Reported measurements

Cs2PtBr6 (Fm-3m, Z = 4, powder) by measurement -> conventional cell volume 1220 Å³
MnNi2Sn (Fm-3m, 16 atoms per cell, X-ray diffraction) by measurement -> conventional cell volume 222 Å³
ScV6Sn6 (P6/mmm, Z = 1, 295 K, powder X-ray diffraction) by measurement -> conventional cell volume 238 Å³
ErCr6Ge6 (P6/mmm, 13 atoms per cell, neutron diffraction) by measurement -> conventional cell volume 190 Å³
ZnP2H11C3NO7 (P-1, Z = 2, 110 K, diffraction) by measurement -> conventional cell volume 460 Å³
Cs2NaPuCl6 (Fm-3m, Z = 4, X-ray powder diffraction) by measurement -> conventional cell volume 1290 Å³
LiB3O5 (Pna21, 36 atoms per cell, 198 K, diffraction) by measurement -> conventional cell volume 328 Å³
Sc (P63/mmc, 2 atoms per cell, 298 K) by measurement -> conventional cell volume 50 Å³